DFT results

formula & symmetry & system & observed & theory & remark & result \\
\hline
InAlO3(10-10) surface & P6_3/mmc & film thickness 8.5 Å & - & HSE06 & - & calculated energy band gap 2.90 eV \\
YNiAsH & P3m1 & - & - & r2SCAN & - & ρ 6.66 g/cm3; E_hull (compound itself excluded from the hull) -40 meV/atom; cohesive energy of the solid 4.49 eV per atom; DOS at the Fermi level 0.23 per eV per atom \\
6H-SiC & - & +0.8% biaxial strain parallel to (11-20) & unstrained SiC (6-layer polytype, P63mc): volume 10.36 Å³/atom (diffraction) & MEAM (force field) & - & atomic volume 10.5 Å³/atom \\
TaP & P-6m2 & - & - & LDA & - & ρλ figure of merit for c-axis transport 36.87 10⁻¹⁶ Ω m² \\
silicon containing 10^19.2 boron atoms per cm³ and grown at 1200 °C & - & - & - & VASP (PBEsol) & - & log10 p (cm^-3) 19.20; acceptor transition level relative to the VBM 0.0263 eV; log10(compensating charge concentration [cm^-3]) 13.06; chemical potential excess over saturation -0.345 eV \\
AlNH2 & P3m1 & - & - & r²SCAN+rVV10 & - & ρ 1.86 g/cm3; E_hull (compound itself excluded from the hull) 130 meV/atom; cohesive energy of the solid 4.01 eV per atom \\
KLi2AlF6 & P6_3mc & - & - & r2SCAN & - & ΔH_f -3.44 eV per atom \\
SnSiO4 & P-421m & - & - & HSE06@PBE & - & calculated energy band gap 3.59 eV \\
YInN2 & P3m1 & - & - & PBEsol & doubtful & directionally averaged hole effective mass (harmonic mean) 1.687 m₀ \\
Sb2O5 & Cmcm & N-for-O substitution (site 3 of 3), sublattice concentration 1/30 & Sb2O5 (phase not stated): band gap 3.0 eV (anodic passive film on the metal) & HSE06@PBE & - & calculated max. energy gap near E_F 1.845 eV; calculated highest occupied to lowest unoccupied eigenvalue gap 1.845 eV; net magnetic moment of the simulation cell (spin only) 1 μ_B; max. atomic spin moment m_s 0.280 μ_B \\
Mo2SeTe3 & P-6m2 & - & - & r2SCAN & doubtful & directionally averaged hole effective mass (harmonic mean) 1.448 m₀ \\
TlZnCl4 & P-3 & - & - & rev-vdW-DF2 & - & ρ 4.37 g/cm3; E_hull (compound itself excluded from the hull) 25 meV/atom \\
Sr2MgWN4 & I-4 & - & - & r2SCAN & - & atomic volume 16.1 Å³/atom \\
Zr3As2 & Pnma & - & - & r2SCAN & - & ρ 6.96 g/cm3; E_hull (compound itself excluded from the hull) -20 meV/atom; cohesive energy of the solid 5.76 eV per atom; DOS at the Fermi level 0.52 per eV per atom \\
ZrTiO4(001) surface & P2_1 & film thickness 5.1 Å & - & r2SCAN & - & surface ionization potential (IP) 4.58 eV \\
Y3Pd4Cu4Sb4 & P-43m & - & - & r2SCAN & - & ρ 8.25 g/cm3; E_hull (compound itself excluded from the hull) 121 meV/atom; cohesive energy of the solid 4.32 eV per atom; DOS at the Fermi level 0.26 per eV per atom \\
LuTeCl & P21/m & - & - & PBE & - & magnetization M 0.00 μ_B/atom \\
HfTiO4 & C2/c & - & HfTiO4 (Pbcn): density 7.21 g/cm³ & r2SCAN & - & ρ 7.66 g/cm3; E_hull (compound itself excluded from the hull) 6 meV/atom; cohesive energy of the solid 7.29 eV per atom \\
FeCoNi & P2/m & under uniaxial strain of +1.6% in the [001] direction, other dimensions fixed & - & PBEsol & - & calculated energy band gap 0.00 eV \\
Ba2LaN2Cl & Pc & - & - & HSE06 & - & calculated energy band gap 1.98 eV \\
MnGeF6 & Fm-3m & - & - & r²SCAN+U+rVV10 & - & ρ 3.41 g/cm3; E_hull (compound itself excluded from the hull) 33 meV/atom \\
LiLaGeP2 & Pmmm & - & - & PBEsol & - & frequency of the lowest Γ-point optical mode (negative values denote imaginary frequencies) 91.62 cm^-1 \\
LiCo2AuO4 & P-3m1 & temperature: 300 & - & Boltzmann equation in r²SCAN+U & - & κ_l,avg (300 K, phonon BTE, r2SCAN+U) 30.24 W/(m·K) \\
CaYGeH & P-6m2 & - & - & LDA & - & frequency of the lowest Γ-point optical mode (negative values denote imaginary frequencies) -98.69 cm^-1 \\
AuAg2 & Cm & neutral Au vacancy (site 2 of 4), 36-atom cell & - & r²SCAN+D3(BJ) & doubtful & mean density of states in a window of roughly ±0.4 eV centred on E_F 0.239 states/eV per atom \\
NdFeRh3B & P6/mmm & - & - & r2SCAN & 4f moments left out & maximum local magnetic moment 3.33 μ_B; magnetic polarization J 0.50 T; magnitude of the spin polarization at the Fermi level 25 %; energy by which FM order is favored over the best competing order 18 meV per magnetic atom \\
Hf3ZrN4 & Pm-3m & - & - & LDA & doubtful: it includes the strain energy of another functional's geometry & ΔH_f -2.16 eV per atom \\
Li4MgAs2 & R3m & - & - & r2SCAN & - & ρ 2.90 g/cm3; E_hull (compound itself excluded from the hull) 18 meV/atom; cohesive energy of the solid 2.80 eV per atom \\
BaC & C2/m & - & - & linear response in PBEsol & - & dimensionless e-ph coupling constant 0.27 \\
NbMo & Pm-3m & 1/1 superlattice & - & PBEsol & - & calculated energy band gap 0.00 eV \\
MgSn2O3 & C2/m & sheet, 1-layer & - & PBE+D3(BJ) & - & cleavage energy 0.38 J m⁻² \\
Cs4Ni3IrO8 & Amm2 & double counting: following, kelvin: 600 & - & PBEsol+DMFT at 600 K, paramagnetic & - & band gap of the paramagnetic state from DMFT 0.0 eV; largest long-time local moment (z component, paramagnetic DMFT) 1.0 μ_B; largest DMFT instantaneous on-site magnetic moment (z component) 1.36 μ_B \\